RbLaS2 in R-3m
functional: r²SCAN+rVV10
calculated band-gap energy: 2.92 eV
experiment: RbLaS2 (R-3m): band gap 3.84 eV (doped, band edge in photoluminescence excitation)